formula  space group  theory  remark  result  observed
VIn₂AlO₆  No. 146  CHGNet 0.3.0 (machine-learned potential)  -  C44 51.07 GPa; νH 0.340; polycrystalline longitudinal elastic wave velocity vl 6.093 km/s; transverse acoustic velocity vT in polycrystalline form 2.998 km/s; θD from the mean sound velocity 448.2 K  -
LiVRuSi  No. 216  r2SCAN  -  C44 139.1 GPa; νH 0.276; polycrystalline longitudinal elastic wave velocity vl 7.193 km/s; transverse acoustic velocity vT in polycrystalline form 3.998 km/s; θD from the mean sound velocity 572.0 K  -
BaSr4La4  I4/mmm  SevenNet-l3i5 (machine-learned potential)  -  C44 7.11 GPa; νH 0.402; polycrystalline longitudinal elastic wave velocity vl 2.505 km/s; transverse acoustic velocity vT in polycrystalline form 1.013 km/s; θD from the mean sound velocity 95.45 K  -
ordered Hg₀.₄Mg₀.₆Te  No. 160  PET-MAD-S 1.6 (machine-learned potential)  -  C44 9.51 GPa; νH 0.366; polycrystalline longitudinal elastic wave velocity vl 3.091 km/s; transverse acoustic velocity vT in polycrystalline form 1.422 km/s; θD from the mean sound velocity 146.6 K  -
HfAgZn2  Fm-3m  N12  -  C44 55.81 GPa; νH 0.334; polycrystalline longitudinal elastic wave velocity vl 3.971 km/s; transverse acoustic velocity vT in polycrystalline form 1.984 km/s; θD from the mean sound velocity 261.4 K  -
CrIr₂Ni₉  No. 123  SevenNet-l3i5 (machine-learned potential)  -  C44 126.5 GPa; νH 0.329; polycrystalline longitudinal elastic wave velocity vl 5.482 km/s; transverse acoustic velocity vT in polycrystalline form 2.765 km/s; θD from the mean sound velocity 410.0 K  -
ZrCuAg  P4/nmm  MACE-MPA-0 (machine-learned potential)  doubtful: it relaxed to a cell whose proportions differ from the given one's by over 8%  C44 53.08 GPa; νH 0.353; polycrystalline longitudinal elastic wave velocity vl 4.008 km/s; transverse acoustic velocity vT in polycrystalline form 1.910 km/s; θD from the mean sound velocity 244.8 K  -
Be₄FeSn  No. 216  AM05  -  C44 95.26 GPa; νH 0.225; polycrystalline longitudinal elastic wave velocity vl 7.072 km/s; transverse acoustic velocity vT in polycrystalline form 4.212 km/s; θD from the mean sound velocity 647.7 K  -
CsTlHg₂Sb₂  No. 164  r2SCAN  -  C44 11.78 GPa; νH 0.293; polycrystalline longitudinal elastic wave velocity vl 2.377 km/s; transverse acoustic velocity vT in polycrystalline form 1.286 km/s; θD from the mean sound velocity 129.0 K  -
Na₃TaSeTe₃  No. 160  PET-OMat-S (machine-learned potential)  -  C44 4.35 GPa; νH 0.376; polycrystalline longitudinal elastic wave velocity vl 2.180 km/s; transverse acoustic velocity vT in polycrystalline form 0.972 km/s; θD from the mean sound velocity 103.2 K  -
LuSc₃GaN₅  No. 160  PET-OMat-S (machine-learned potential)  -  C44 86.75 GPa; νH 0.270; polycrystalline longitudinal elastic wave velocity vl 7.083 km/s; transverse acoustic velocity vT in polycrystalline form 3.979 km/s; θD from the mean sound velocity 583.0 K  -
chalcopyrite AgInSe₂  No. 122  SOGGA  -  C44 19.40 GPa; νH 0.385; polycrystalline longitudinal elastic wave velocity vl 3.565 km/s; transverse acoustic velocity vT in polycrystalline form 1.543 km/s; θD from the mean sound velocity 173.0 K  longitudinal speed of sound 3.296 km/s (tetragonal chalcopyrite, ceramic, ultrasonic resonance interference), transverse speed of sound 1.515 km/s (tetragonal chalcopyrite, ceramic, ultrasonic resonance interference), Debye temperature 138 K (chalcopyrite, single crystal)
Ba₂Mg₅Si₃  No. 99  PET-MAD-S 1.6 (machine-learned potential)  -  C44 37.34 GPa; νH 0.179; polycrystalline longitudinal elastic wave velocity vl 5.220 km/s; transverse acoustic velocity vT in polycrystalline form 3.263 km/s; θD from the mean sound velocity 363.6 K  -
TiMo₃  No. 123  PET-OMAD-S (machine-learned potential)  -  C44 44.05 GPa; νH 0.373; polycrystalline longitudinal elastic wave velocity vl 5.642 km/s; transverse acoustic velocity vT in polycrystalline form 2.540 km/s; θD from the mean sound velocity 344.1 K  -
Pb₄MgSe₅  No. 166  PET-OMAD-S (machine-learned potential)  -  C44 38.31 GPa; νH 0.302; polycrystalline longitudinal elastic wave velocity vl 3.240 km/s; transverse acoustic velocity vT in polycrystalline form 1.727 km/s; θD from the mean sound velocity 192.0 K  -
NbVSi₃C₅  No. 156  SevenNet-l3i5 (machine-learned potential)  -  C44 43.89 GPa; νH 0.342; polycrystalline longitudinal elastic wave velocity vl 8.151 km/s; transverse acoustic velocity vT in polycrystalline form 4.000 km/s; θD from the mean sound velocity 593.8 K  -
SrThCl₆  No. 148  PET-OMat-S+D3(BJ) (machine-learned potential)  -  C44 10.33 GPa; νH 0.313; polycrystalline longitudinal elastic wave velocity vl 2.724 km/s; transverse acoustic velocity vT in polycrystalline form 1.420 km/s; θD from the mean sound velocity 150.2 K  -
LaSb  No. 123  PBEsol  -  C44 5.90 GPa; νH 0.356  -
ZrNi2In3  P6/mmm  PET-OMat-S (machine-learned potential)  -  C44 66.41 GPa; νH 0.309; polycrystalline longitudinal elastic wave velocity vl 4.594 km/s; transverse acoustic velocity vT in polycrystalline form 2.413 km/s; θD from the mean sound velocity 302.2 K  -
Sc2RuAu  Fm-3m  r2SCAN  -  C44 54.72 GPa; νH 0.385; polycrystalline longitudinal elastic wave velocity vl 4.488 km/s; transverse acoustic velocity vT in polycrystalline form 1.942 km/s; θD from the mean sound velocity 250.3 K  -
LaAsS₄  No. 88  SevenNet-0 (machine-learned potential)  -  C44 18.50 GPa; νH 0.362; polycrystalline longitudinal elastic wave velocity vl 4.522 km/s; transverse acoustic velocity vT in polycrystalline form 2.102 km/s; θD from the mean sound velocity 245.3 K  -
Co₂Ag₂Cu  No. 107  EAM (force field)  -  C44 65.80 GPa; νH 0.360; polycrystalline longitudinal elastic wave velocity vl 4.350 km/s; transverse acoustic velocity vT in polycrystalline form 2.036 km/s; θD from the mean sound velocity 283.8 K  -
Fe₇Ni₂  No. 164  PBEsol  -  C44 67.96 GPa; νH 0.318; polycrystalline longitudinal elastic wave velocity vl 5.990 km/s; transverse acoustic velocity vT in polycrystalline form 3.094 km/s; θD from the mean sound velocity 462.2 K  -
ilmenite-type CaSnO₃  -  MACE-MPA-0 (machine-learned potential)  -  C44 52.20 GPa; νH 0.303; polycrystalline longitudinal elastic wave velocity vl 6.290 km/s; transverse acoustic velocity vT in polycrystalline form 3.346 km/s; θD from the mean sound velocity 463.4 K  CaSnO3 (orthorhombic, Pnma): longitudinal speed of sound 6.97 km/s (polycrystal), transverse speed of sound 4.02 km/s (polycrystal)